Simulation summary

formula; space group; case; functional; remark; result; lab value
Ag2Sc2TiS6; P-31m; electrons; HSE06 + spin-orbit coupling; -; "thermopower at room temperature for a doping level of 1e+18 cm⁻³ -573 μV K⁻¹; thermopower at room temperature for a doping level of 1e+19 cm⁻³ -376 μV K⁻¹; thermopower at room temperature for a doping level of 1e+20 cm⁻³ -190 μV K⁻¹; thermopower at room temperature for a doping level of 1e+21 cm⁻³ -59 μV K⁻¹"; -
Ta3Cr3C; Fd-3m, No. 227; -; r2SCAN; -; "lightness in the CIE L*a*b* color space 82; a* coordinate in CIELAB color space -1; b* (CIELAB color) 2; CIE 1976 a,b chroma 2"; -
cubic LaMg2(111)/hexagonal Na3P(0001) junction; -; -; r²SCAN+rVV10; this method failed a lab check: work of separation; ideal work of separation (W_sep) 0.732 J/m^2; -
RuRhAl2; P4/mmm, No. 123; -; r2SCAN; -; "nearest-neighbour bond length d(Rh–Al) 2.58 angstrom; nearest-neighbour bond length d(Ru–Al) 2.58 angstrom"; -
Na2UCl6; P4_2/mnm, No. 136; -; r²SCAN+U; -; "uranium 6d occupation number per atom 2.1; uranium 5f occupation number per atom 2.7; band center ε_5f − E_VBM of occupied U states -0.77 eV; chlorine 3p occupation number per atom 5.4; band center ε_3p − E_VBM of occupied Cl states -2.34 eV"; -
Sc2CrSbO8; Cmmm; -; r2SCAN; -; maximum atom-resolved spin moment 1.058 μB; -
BaSe2; C2/c, No. 15; S_Se center; r²SCAN+rVV10 with HSE06 band edges; further charges may be stable; "ε(0/+1) − Ev 0.02 eV; Ec − ε(0/+1) 1.62 eV"; -
BaZrGe2O7; C2, No. 5; electrons as charge carriers; r²SCAN + spin-orbit coupling; -; "thermopower at room temperature for a doping level of 1e+18 cm⁻³ -406 μV K⁻¹; thermopower at room temperature for a doping level of 1e+19 cm⁻³ -215 μV K⁻¹; thermopower at room temperature for a doping level of 1e+20 cm⁻³ -71 μV K⁻¹; thermopower at room temperature for a doping level of 1e+21 cm⁻³ -36 μV K⁻¹"; -
ZrIrSi; Pnma, No. 62; -; r2SCAN; -; B0 215 GPa; -
ZrMnGe; I4/mmm, No. 139; (001)-oriented surface, d_slab = 13.5 Å; r2SCAN; -; "average nearest-neighbor distance ⟨dNN⟩ 2.686 angstrom; extent of the slab's atomic coordinates along the surface normal 11.43 angstrom; shortest interatomic distance 2.634 angstrom"; -
Pd2Ga; C2/m, No. 12; -; r2SCAN; -; Debye temperature ΘD from the average sound velocity 274.8 K; -
K2AgCl4; P4/mmm, No. 123; -; r²SCAN+rVV10; -; "Bader partial charge averaged over K sites 0.86 e; Bader partial charge averaged over Ag sites 0.75 e; Bader partial charge averaged over Cl sites -0.62 e"; -
SrLaBi; I4/mmm, No. 139; -; r²SCAN+rVV10; -; "wavelength of the reflectance dip 690 nm; reflectance R(λ_dip) 33 %"; -
TaTcSi; P-62m, No. 189; -; r2SCAN; -; "abs. cross section per particle volume (small sphere in water, 400–700 nm) 7.0 μm²/μm³; abs. cross section per particle volume (small sphere in water, 700–1350 nm) 4.6 μm²/μm³"; -
BaPt2P3; P2_1/c, No. 14; O_P center, 4e (0.07, 0.12, 0.57), under optimal growth conditions for forming this defect; r²SCAN with HSE06 band edges; further charges may be stable; formation energy ΔEf with the Fermi level at the center of the bandgap 2.37 eV; -
NiVF6; P-1, No. 2; -; r²SCAN+U; -; "mean phonon frequency ⟨ω⟩ for Ni atoms 228 cm⁻¹; mean phonon frequency ⟨ω⟩ for V atoms 372 cm⁻¹; mean phonon frequency ⟨ω⟩ for F atoms 312 cm⁻¹"; -
Ti3Co2Ga; P4/mmm; -; LDA; -; density of states within about 0.2 eV of the Fermi energy 1.001 states/eV per atom; -
MnPdO4; Fdd2; -; r2SCAN; -; "ρ 6.37 g/cm^3; crystal binding energy relative to isolated atoms 4.32 eV/atom"; -
YBO3; Cmcm, No. 63; -; r2SCAN; -; "bulk-to-shear modulus ratio 1.72; longitudinal sound velocity 8.32 km/s; shear sound velocity 4.76 km/s; mean acoustic wave velocity 5.29 km/s; Debye temperature 710 K; minimum lattice thermal conductivity κ_min 2.0 W/m·K"; -
Ca3Ni7B2; R-3m; (10-11) surface, ending in half a plane of Ca over Ni, Ca and B; r2SCAN; -; work function 2.91 eV; -
SnNb2O6; P3, No. 143; -; r2SCAN; -; magnetic moment per atom 0.00 μ_B/atom; -
Au2In3Sb; P-4m2; -; LDA; -; average volume per atom 23.4 Å³/atom; -
trigonal Te; -; p-type carriers; HSE06 + spin-orbit coupling; -; "maximum S²σ/τ at room temperature 31 ×10¹⁰ W/(m K² s); maximum S²σ/τ at 600 K 85 ×10¹⁰ W/(m K² s); maximum S²σ/τ at 900 K 140 ×10¹⁰ W/(m K² s)"; -
CaZn2As2; P-3m1; -; r2SCAN; -; "percent a-axis strain at 1% volumetric strain 0.30; percent change in lattice parameter c per 1% change in volume 0.39"; -
NbS2F2; P-1, No. 2; -; r²SCAN and r²SCAN+rVV10; -; "optical dielectric constant 4.49; ionic part of the relative permittivity 1.95; refractive index (RI) 2.12; double refraction 0.187; reflectivity below the band gap 0.129; high-frequency polarizability α∞ 10.6 Å³ per formula unit"; -
BaGa2Te4; I422, No. 97; -; r²SCAN+rVV10; -; "barium 5p occupation number per atom 6.0; band center ε_5p − E_VBM of occupied Ba states -13.04 eV; gallium 4s occupation number per atom 1.1; band center ε_4s − E_VBM of occupied Ga states -6.49 eV; gallium 4p occupation number per atom 1.9; tellurium 5s occupation number per atom 1.7"; -
Rb2CO3; P2_1/c, No. 14; -; B3LYP; -; calculated direct band gap 5.07 eV; -
CrCoB4; R-3m; -; a learned potential, on a structure that the potential relaxed and DFT didn't; -; "volume after relaxation with a machine-learning interatomic potential instead of DFT 7.56 Å³/atom; formation energy from a machine-learning potential on its own relaxed structure without DFT relaxation -0.173 eV/atom; MLIP energy above competing phases (MLIP-relaxed structure, no DFT relaxation) 141 meV atom⁻¹"; -
Mg14FeZn; Amm2, No. 38; -; r2SCAN; -; max. atomic-sphere spin moment ms 3.11 μB; -
Hf5Si3 on Si(100), with F segregated at the interface; -; -; r²SCAN with HSE06 band edges; this method failed its lab check; "n-type Schottky barrier height 0.33 eV; p-type Schottky barrier height 0.79 eV"; -
FeAl2O4; Fd-3m, No. 227; -; vdW-DF3-opt2; -; average volume per atom 9.7 Å³/atom; volume = 9.69 Å³/atom (diffraction)
Ru2NbSn; I4/mmm, No. 139; (102)-oriented surface; r2SCAN; -; work function 4.05 eV; -